W2Pb2S5Se3 (P3m1) (under 2 GPa) was studied in r²SCAN+rVV10, where its cell parameter a equals 3.540 angstrom, its density equals 7.680 g cm⁻³, its mean NN distance equals 2.579 angstrom, its minimum distance from W to its nearest neighbors equals 2.466 angstrom, its maximum first-shell bond length around tungsten equals 2.572 angstrom and its volume change equals -4.796 %.

Within hybrid DFT (HSE06), Mg4SiGeO8 (F-43m) is found to have a cell parameter a of 8.153 angstrom, a density of 3.994 g cm⁻³, a mean NN distance of 1.810 angstrom, a minimum distance from Si to its nearest neighbors of 1.671 angstrom and a maximum first-shell bond length around silicon of 1.671 angstrom.

Within DFT (r2SCAN), Sr2Ga2Al2TeS7 (Cm) (-1.2% [100] uniaxial strain) is found to have a cell parameter a of 10.72 angstrom, a b of 10.69 angstrom, a unit-cell parameter c of 6.052 angstrom, a density of 3.449 g cm⁻³, a mean NN distance of 2.407 angstrom and a minimum distance from S to its nearest neighbors of 2.265 angstrom.

Within DFT-PBEsol, CuMnGaS3 (P1) is found to have a cell parameter a of 3.713 angstrom, a b of 5.368 angstrom and a unit-cell parameter c of 6.520 angstrom.

Ni at the Cu position in CoCuSn4 (P4/mmm) (1/4 substitution) was studied in DFT (r2SCAN), where its cell parameter a equals 4.419 angstrom, its unit-cell parameter c equals 6.239 angstrom, its mean dopant–neighbour distance over the 8 closest atoms equals 2.694 angstrom and its per-atom volume change ΔV/V0 equals -1.217 %.

Within DFT (r2SCAN), Cu3Ni3Sn2 (Pm) (-1.2% (010) biaxial strain) is found to have a cell parameter a of 4.626 angstrom, a b of 4.326 angstrom, a unit-cell parameter c of 5.204 angstrom, a density of 9.633 g cm⁻³, a mean NN distance of 2.574 angstrom and a minimum distance from Cu to its nearest neighbors of 2.555 angstrom.

CuSiO3 (Pmma) was studied in r²SCAN+D3(BJ) (remark: not the ground state), where its cell parameter a equals 8.598 angstrom, its b equals 2.829 angstrom, its unit-cell parameter c equals 4.622 angstrom, its density equals 4.124 g cm⁻³, its mean NN distance equals 1.683 angstrom and its minimum distance from Si to its nearest neighbors equals 1.615 angstrom. As measured, it has a = 8.774, b = 2.833, c = 4.636 Å (orthorhombic, CuGeO3 type, powder, standard setting, X-ray diffraction, on the paper's own axes).

Within DFT (r2SCAN), Sc2Rh6B (Fm-3m) is found to have a cell parameter a of 7.965 angstrom, a density of 9.442 g cm⁻³, a mean NN distance of 2.227 angstrom and a minimum distance between any two atoms of 2.058 angstrom.

Within hybrid DFT (HSE06), KMgBiI6 (P312) is found to have a cell parameter a of 7.744 angstrom, a unit-cell parameter c of 7.847 angstrom, a density of 4.213 g cm⁻³, a mean NN distance of 3.021 angstrom, a minimum distance from Mg to its nearest neighbors of 2.931 angstrom and a maximum first-shell bond length around magnesium of 2.931 angstrom.

In substituting for Mg in MgCd3S4 (P3m1) (1 in 4) was studied in DFT (r2SCAN), where its cell parameter a equals 4.159 angstrom, its unit-cell parameter c equals 13.48 angstrom, its mean dopant–neighbour distance over the 4 closest atoms equals 2.601 angstrom and its per-atom volume change ΔV/V0 equals 1.804 %.

MgZnO2 (C2/m) was studied in DFT-PBEsol, where its cell parameter a equals 9.956 angstrom, its b equals 3.002 angstrom, its unit-cell parameter c equals 8.477 angstrom, its density equals 5.291 g cm⁻³, its mean NN distance equals 2.106 angstrom and its cell angle beta (conventional cell) equals 115.3 degrees.

Cu2La2O2SSe (P4mm) was studied in hybrid DFT (HSE06), where its cell parameter a equals 4.017 angstrom, its unit-cell parameter c equals 8.708 angstrom, its density equals 6.475 g cm⁻³, its mean NN distance equals 2.399 angstrom and its average distance from La to its 4 nearest neighbors equals 2.359 angstrom.

BeI2 (I4_1/acd) was studied in vdW-DF-cx, where its cell parameter a equals 12.089 angstrom and its unit-cell parameter c equals 21.411 angstrom. Measurements on BeI2 (I41/acd) find a = 12.19, c = 21.325 Å (diffraction).

Within PBE+D3, Fe3Al2Si3O12 (Ia-3d) (remark: D3 may have made this false) is found to have a cell parameter a of 11.542 angstrom. In experiments on Fe3Al2Si3O12 (Ia-3d), a = 11.532 Å (almandite (garnet), 296 K, X-ray diffraction).

V2B3 (Cmcm) (+1% (001) biaxial strain) was studied in DFT (r2SCAN), where its cell parameter a equals 3.052 angstrom, its b equals 18.52 angstrom, its unit-cell parameter c equals 2.959 angstrom, its density equals 5.333 g cm⁻³, its mean NN distance equals 1.948 angstrom and its minimum distance from B to its nearest neighbors equals 1.721 angstrom. Measurements on V2B3 (Cmcm) find a = 3.06, b = 18.429, c = 2.984 Å (diffraction, on the paper's own axes).

ZnSnSCl2 (Cmcm) (+1.6% [001] uniaxial strain) was studied in r²SCAN+rVV10, where its cell parameter a equals 3.774 angstrom, its b equals 12.85 angstrom, its unit-cell parameter c equals 9.264 angstrom, its density equals 4.245 g cm⁻³, its mean NN distance equals 2.514 angstrom and its minimum distance from Sn to its nearest neighbors equals 2.621 angstrom.

Within HSE06+D3, Kr (Im-3m) is found to have a cell parameter a of 4.836 angstrom, a density of 2.461 g cm⁻³ and a mean NN distance of 4.188 angstrom. Experimentally, Kr (solid, Fm-3m) has a density of 3.09 g/cm³ (solid, cryogenic).

Cd2Zn3S2Se3 (Imm2) was studied in DFT (r2SCAN), where its cell parameter a equals 4.029 angstrom, its b equals 4.047 angstrom and its unit-cell parameter c equals 29.01 angstrom.

Within DFT (r2SCAN), Ta12IrRh3 (Fm-3) is found to have a cell parameter a of 10.29 angstrom, a density of 16.30 g cm⁻³ and a mean NN distance of 2.647 angstrom.

Within DFT (r2SCAN), In4SeS (Amm2) (+1% (001) biaxial strain) is found to have a cell parameter a of 6.089 angstrom, a b of 4.078 angstrom, a unit-cell parameter c of 12.64 angstrom, a density of 6.033 g cm⁻³, a mean NN distance of 2.828 angstrom and a minimum distance from In to its nearest neighbors of 2.789 angstrom.

hexagonal LuMnO3 (P6_3cm) was studied in SCAN, where its cell parameter a equals 5.990 angstrom and its unit-cell parameter c equals 11.378 angstrom. Experimentally, it has a = 6.046, c = 11.394 Å (hexagonal YMnO3 type).

Sr5Au4Ge (P4/mmm) was studied in DFT (r2SCAN), where its cell parameter a equals 3.796 angstrom, its unit-cell parameter c equals 19.27 angstrom, its density equals 7.767 g cm⁻³, its mean NN distance equals 3.287 angstrom and its minimum distance between any two atoms equals 3.276 angstrom.

BeZn2Se2Te (P3m1) was studied in DFT (r2SCAN), where its cell parameter a equals 4.007 angstrom, its unit-cell parameter c equals 9.791 angstrom, its density equals 5.188 g cm⁻³ and its mean NN distance equals 2.376 angstrom.

Sr at the Ca position (18-fold site) in CaPt3PdB (P6/mmm) (dopant: Sr, 25%) was studied in DFT (r2SCAN), where its cell parameter a equals 5.469 angstrom, its unit-cell parameter c equals 7.574 angstrom, its mean dopant–neighbour distance over the 18 closest atoms equals 3.139 angstrom and its per-atom volume change ΔV/V0 equals 0.922 %.